{"compound": "Ag2NiCo3Sb8", "space_group": "Cm", "method": "PBEsol", "volume [Å³ per atom]": 19.8}
{"compound": "La3Sb2S", "space_group": "P-3m1", "method": "PBEsol", "volume [Å³ per atom]": 30.4}
{"compound": "RhNb3", "space_group": "Cmcm", "measured": "RhNb3 (Pm-3n): volume = 16.73 Å³/atom (diffraction)", "method": "PET-OMat-S (machine-learned potential)", "volume [Å³ per atom]": 17.2}
{"compound": "RbFrAt2", "space_group": "R-3m", "method": "r2SCAN+rVV10", "volume [Å³ per atom]": 57.5}
{"compound": "YbPd5Al2", "space_group": "I4/mmm", "method": "r2SCAN", "volume [Å³ per atom]": 15.6}
{"compound": "CdCu2SiS2Se2", "space_group": "C2", "method": "PBEsol", "volume [Å³ per atom]": 20.2}
{"compound": "Ag2InSbO6", "space_group": "Ibca", "method": "r2SCAN+rVV10", "volume [Å³ per atom]": 13.0}
{"compound": "Ni12Tb2P7", "space_group": "P-6", "method": "r2SCAN", "volume [Å³ per atom]": 12.2}